Na3Ba3As2P (space group P-62m)
functional: r2SCAN+rVV10
in-plane (ab) hole effective mass: 0.95 m₀
hole effective mass along c: 0.19 m₀

K2SiAs2 (space group Ibam)
functional: r2SCAN+rVV10
3p-projected electron count per K site in the occupied bands: 6.0
occupied K 3p band center relative to the valence band maximum: -14.68 eV
3p-projected electron count per Si site in the occupied bands: 2.5
4s-projected electron count per As site in the occupied bands: 1.7
occupied As 4s band center relative to the valence band maximum: -10.10 eV
4p-projected electron count per As site in the occupied bands: 4.1

Ca3AgAu6Ge4 (space group Imm2)
functional: DFT (r2SCAN)
elastic tensor component C44: 31.5 GPa
elastic tensor component C55: 26.8 GPa
elastic tensor component C66: 14.4 GPa

Zn4Ga (space group C2/m)
functional: DFT (r2SCAN)
elastic tensor component C44: 12.7 GPa
elastic tensor component C55: 47.3 GPa
elastic tensor component C66: 38.1 GPa
elastic tensor component C15: -29.5 GPa
elastic tensor component C25: 7.5 GPa
elastic tensor component C35: -32.2 GPa

BaCoZnAl (space group R3m)
functional: OFR2
calculated VBM–CBM gap: 0.00 eV

La2NiCdO6 (space group R-3), ordering with R-3 symmetry, 57% of pairs unlike
functional: PET-MAD-S 1.6+D3(BJ) (machine-learned potential)
volume per atom: 12.4 Å³/atom

P-6m2 InSe(0001) on P-3m1 La2O3(0001)
functional: r2SCAN+rVV10
work of separation: 0.405 J/m²
shortest film–substrate distance: 3.41 Å
potential step due to the interface dipole: -0.172 eV

LaFeO3 (space group Imma)
functional: r2SCAN+U
volume per atom: 12.2 Å³/atom
expt.: LaFeO3 (Pnma): volume = 12.11 Å³/atom (diffraction)

anti-ThCr2Si2-type La2BiO2 (101)/rhombohedral InF3 (01-12) junction
functional: r2SCAN+rVV10
remark: this method failed a lab check: work of separation
work of separation: 2.39 J/m²

Ti6PdPt (space group Pm-3), ε_biax = +2.25% in the (110) plane
functional: OFR2
volume per atom: 16.0 Å³/atom

defect chalcopyrite CdAl2Te4 (space group I-4), (100) surface
functional: r2SCAN+rVV10
surface energy σ: 0.55 J/m²

CsZn4(BO3)3 (space group P2/c)
functional: DFT (r2SCAN)
5p-projected electron count per Cs site in the occupied bands: 6.0
occupied Cs 5p band center relative to the valence band maximum: -6.46 eV
3d-projected electron count per Zn site in the occupied bands: 9.9
occupied Zn 3d band center relative to the valence band maximum: -4.44 eV
2p-projected electron count per B site in the occupied bands: 1.0
occupied B 2p band center relative to the valence band maximum: -4.79 eV